## cubic CsF(110) on cubic BaSnO3(110), coincidence cell 3
r2SCAN+rVV10 with HSE06 band edges results
valence offset (film less substrate): -1.03 eV
conduction offset (film less substrate): 3.73 eV

## MgCu2SiS4 (I-42m), biaxially strained by +0.75% in the (001) plane
HSE results
calculated band gap: 2.9 eV
experiment: unstrained MgCu2SiS4 (Pmn21): band gap = 3.2 eV (powder, UV/Vis/NIR diffuse reflectance)

## C10H14B2CdCl4N2O4 (P-1)
r2SCAN+rVV10 results
calculated least direct gap: 3.18 eV

## RbZnCrCl6 (P312)
r2SCAN+U+rVV10 results
net moment: 0.3 μB/atom

## YRu3B2(0001) surface (P6/mmm), outermost layer a half layer of YB2, subsurface 3 Ru
r²SCAN results
outer atoms move out from slab middle (Y): 0.01 Å
outer atoms move out from slab middle (B): -0.28 Å

## Li3Ca2US6 (C2/m)
r²SCAN results
mean electron mass: 6.90 m_e

## CaMgGeCl6 (P4_2nm)
r2SCAN+rVV10 results
energy above hull: 54 meV/atom
cohesive energy: 3.72 eV/atom
density: 2.57 g/cm³

## Na3AuO2 (P4_2/mnm)
r²SCAN results
volume: 18 Å³/atom
experiment: volume = 17.97 Å³/atom (diffraction)

## BaCa2Al (P4/mmm)
r²SCAN results
absorption of a small sphere in water (400 to 700 nm): 36 μm²/μm³
absorption of a small sphere in water (700 to 1350 nm): 7.9 μm²/μm³

## Ca6MgNi2 (Immm)
r²SCAN results
mean Bader charge (Mg): -1.98 e
mean Bader charge (Ni): -1.99 e

## MnTa2S6 (C2/m), 600 K
r2SCAN+rVV10 results
frequency below which heat is carried in 100 nm grains (50%): 64 cm-1
frequency below which heat is carried in 100 nm grains (90%): 170 cm-1

## fluorite-type barium chloride, 300 K
r2SCAN+rVV10 results
lattice thermal conductivity: 4.0 W/(m K)
isotopically pure lattice thermal conductivity: 4.0 W/(m K)
lattice thermal conductivity in 100 nm grains: 2.6 W/(m K)
lattice thermal diffusivity: 3.2 mm²/s
isochoric heat capacity: 1.24 MJ/(m³ K)
heat capacity weighted anharmonic linewidth percent of frequency: 2.6

## CsCdNpSe3 (Cmcm)
r2SCAN+rVV10 results
net moment: 0.7 μB/atom

## CsK4LiBi2 (P3m1)
optPBE-vdW results
calculated band gap: 0.0 eV

## LuCuS2 (Pnma)
r2SCAN shifted to the HSE06 gap results
refractive index at 589 nm (along a): 2.67
refractive index at 589 nm (along b): 2.83
refractive index at 589 nm (along c): 2.84

## LiFeO6Cl (P312)
HSE results
volume: 10 Å³/atom

## Hf2ZrNi4Bi4 (I-42m), electrons
HSE06 with spin–orbit coupling results
highest power factor over relaxation time (with a coefficient of at least 100 microvolt per K, 300 K): 10 ×10¹⁰ W/(m K² s)
highest power factor over relaxation time (with a coefficient of at least 100 microvolt per K, 600 K): 34 ×10¹⁰ W/(m K² s)

## Sr2LaAgF8 (I4/mmm)
PET-MAD-S 1.6 (machine-learned potential) results
remark: without LO-TO splitting
top optical phonon: 403 cm-1

## GaTe (gallium(II) telluride) (R3m)
r2SCAN+D4 results
calculated least direct gap: 1.14 eV
experiment: GaTe (P63/mmc): smallest direct gap = 1.45 eV (film, optical transmission)

## Ba2AgCu (P4/mmm)
HSE results
remark: doubtful
mean Fermi velocity: 4.742 10⁵ m/s

## Sn2Si5C2Ge5 (P1), neutral C vacancy (next to 3 Si and 1 Sn), 28-atom cell
HSE results
density of states within about 0.4 eV of the Fermi level: 0.148 states/eV per atom

## Cs2CuCl4 (Pnma)
r2SCAN+rVV10 results
rms displacement at 298 K (Cs, a): 0.170 Å
rms displacement at 298 K (Cs, b): 0.212 Å
rms displacement at 298 K (Cs, c): 0.168 Å
rms displacement at 298 K (Cu, a): 0.152 Å
rms displacement at 298 K (Cu, b): 0.157 Å
rms displacement at 298 K (Cu, c): 0.156 Å

## PrIrPt (Imma), -3% strain applied along the [100] axis
MACE-MPA-0 (machine-learned potential) results
energy relative to the unstrained cell: 7.737 meV/atom
uniaxial stress, positive in tension: -4.373 GPa

## LaPtIn2 (Cmcm)
r²SCAN results
interband ε2 (3 eV): 11
interband ε2 (5 eV): 8.3